Computed values

With HSE06, we obtain for Zn on the As site in As2CaZn2 [P-3m1] a transition level ε(+/0) measured from the VBM of 0.42 eV, a transition level ε(+/0) measured down from the CBM of 0.86 eV, a transition level ε(0/-) measured from the VBM of 0.64 eV, a transition level ε(0/-) measured down from the CBM of 0.64 eV, a transition level ε(-/2-) measured from the VBM of 1.03 eV and a transition level ε(-/2-) measured down from the CBM of 0.26 eV.

With r2SCAN, we obtain for the (10-12) facet of hexagonal Mn5Si3 a specific surface energy of 1.73 J/m2.

Calculations on AlLa2Ni2Zn3 [Cm] with r2SCAN yield an elastic stiffness constant C11 of 97.3 GPa, an elastic stiffness constant C12 of 55.7 GPa, an elastic stiffness constant C13 of 51.3 GPa, an elastic stiffness constant C22 of 137 GPa, an elastic stiffness constant C23 of 81.2 GPa and an elastic stiffness constant C33 of 107 GPa.

Calculations on CaPd5Sc4 [P4/mmm] with r2SCAN yield a Fermi-level DOS projected onto Ca 3d orbitals (per eV per Ca atom) of 0.43, a Fermi-level DOS projected onto Sc 3d orbitals (per eV per Sc atom) of 0.64 and a Fermi-level DOS projected onto Pd 4d orbitals (per eV per Pd atom) of 0.13.

Calculations on BaHI (001) on top of Ta2O5 (110) with r²SCAN+rVV10 with HSE06 band edges yield a valence band offset (BaHI relative to Ta2O5) of 0.743 eV and a conduction band offset (BaHI relative to Ta2O5) of -0.451 eV.

With r2SCAN, we obtain for MnSi2Ti2 [Immm] a size of the Mn NMR quadrupolar coupling C_Q of 5.46 MHz, a highest nuclear quadrupole resonance frequency of manganese of 1.51 MHz, an electric field gradient (EFG) V_zz at silicon nuclei of 2.53 ×10²¹ V/m² and an EFG asymmetry parameter η at the Si site of 0.56.

With r2SCAN, we obtain for La2MgIr3P4 [P-4m2] a size of the Mg NMR quadrupolar coupling C_Q of 0.696 MHz and a highest nuclear quadrupole resonance frequency of magnesium of 0.209 MHz.

Calculations on Ag2Au3Zn3 [Immm] with r2SCAN yield a closest Au–Zn contact distance of 2.73 Å and a closest Ag–Zn contact distance of 2.74 Å.

With r2SCAN, we obtain for In5Ga5Sn [P-6m2] a Ga 4p electron count per atom (filled states) of 1.9, an occupied Ga 4p band center relative to the Fermi level of -4.19 eV, a Sn 5s electron count per atom (filled states) of 1.5, an occupied Sn 5s band center relative to the Fermi level of -6.62 eV, a Sn 5p electron count per atom (filled states) of 2.4 and an occupied Sn 5p band center relative to the Fermi level of -2.66 eV.

Calculations on CGe9 [R3m] (+0.8% uniaxial strain along [0001]) with PET-OMAD-S (machine-learned potential) yield a lowest q = 0 optical phonon frequency ν_opt (minus sign if imaginary) of 43.63 cm⁻¹.

Calculations on Ra2MnB6O12 [R-3] with r²SCAN+U yield an avg. spin mag. moment per Mn (own + induced) of 5 μ_B.

Calculations on Ta2MoS5Se [Cm] (+3% shear strain between [100] and [010]) with r²SCAN+D3(BJ) yield a theoretical energy gap of 0.00 eV.

Calculations on a missing Ga atom in Bi3GaS6 [Cmc21] with r²SCAN+rVV10 with HSE06 band edges (remark: further charges may be stable) yield a transition level ε(3+/+) measured from the VBM of 1.00 eV, a transition level ε(3+/+) measured down from the CBM of 1.14 eV, a transition level ε(+/-) measured from the VBM of 1.14 eV, a transition level ε(+/-) measured down from the CBM of 1.00 eV, a transition level ε(-/3-) measured from the VBM of 1.25 eV and a transition level ε(-/3-) measured down from the CBM of 0.89 eV.

In experiments on AgFeSe2 (I-42d), the band gap is 0.23 eV (chalcopyrite). With r²SCAN with independent particles and HSE06's gap, where absorption reaches 1 per μm, we obtain for chalcopyrite AgFeSe2 (on the r2SCAN structure) (remark: by direct transitions alone, 0.14 eV above the indirect gap) a theoretical optical bandgap of 1.82 eV.

Calculations on electrons in Cu4In3AlSe8 [P1] with r²SCAN + SOC (remark: The undoped crystal's own electrons and holes change the coefficient by 10 μV/K or more up to 10¹⁸ per cm³ at 600 K and up to 10¹⁹ at 900 K, and the second set's often at heavier doping and lower temperature too. Those values hang on the gap, and on giving electrons and holes the same relaxation time. r2SCAN usually makes a gap too narrow. HSE06 gives these bands a gap of 1.01 eV) yield a thermopower S with 1e+18 carriers/cm³ at 600 K of -210 uV/K and a thermopower S with 1e+19 carriers/cm³ at 600 K of -108 uV/K.

Calculations on Mg3Cu4Ga2 [C2/m] with r2SCAN yield a Fermi-level DOS projected onto Cu 3d orbitals (per eV per Cu atom) of 0.065, a Fermi-level DOS projected onto Ga 4s orbitals (per eV per Ga atom) of 0.051 and a Fermi-level DOS projected onto Ga 4p orbitals (per eV per Ga atom) of 0.40.

Calculations on Br8K3SnTl3 [R-3m] with r²SCAN+rVV10 yield a closest Sn–Br contact distance of 3.00 Å, a closest K–Br contact distance of 3.24 Å and a closest Tl–Br contact distance of 3.31 Å.

With HSE06 + SOC, we obtain for electrons in Pb7SnTe8 [Fm-3m] a thermopower S with 1e+18 carriers/cm³ at room temperature of -142 uV/K, a thermopower S with 1e+19 carriers/cm³ at room temperature of -101 uV/K and a thermopower S with 1e+20 carriers/cm³ at room temperature of -40 uV/K.

Calculations on Sc2S3 (001)/CdZnTe2 (100) [zincblende (110)] with r²SCAN+rVV10 yield an ideal work of separation of 0.361 J/m2, a shortest interatomic distance across the interface of 2.60 Å and an interface dipole potential step ΔV of -0.127 eV.

With r2SCAN, we obtain for GaPtSm [Pnma] an interband part of Im ε(ω) at a photon energy of 3 eV of 9.9 and an interband part of Im ε(ω) at a photon energy of 5 eV of 7.8.

With r2SCAN, we obtain for C3Sc4 [I-43d] (at 600 K) a cubic force at classical thermal amplitudes (% of harmonic) of 18, a 100 × τ_4ph⁻¹/τ_total⁻¹ for heat-carrying modes of 20 and a wave-like tunneling share of κ_L in percent of 18.

With r2SCAN, we obtain for CoSe4Zn3 [P-4m2] a heat of formation of -0.71 eV atom⁻¹.

In experiments on CoTi (Pm-3m), the bulk modulus is 154 GPa. With HSE06, we obtain for CsCl-type CoTi a bulk modulus of 146 GPa.

With r²SCAN+rVV10, we obtain for AuFrPuSe3 [Cmcm] a Bader volume averaged over Fr sites of 40.7 Å³, a Bader volume averaged over Au sites of 23.9 Å³, a Bader volume averaged over Pu sites of 19.7 Å³ and a Bader volume averaged over Se sites of 32.5 Å³.